The electron affinity is 1.5 kJ/mol for dysprosium, 195 kJ/mol for selenium, 42 kJ/mol for zirconium and 78 kJ/mol for arsenic.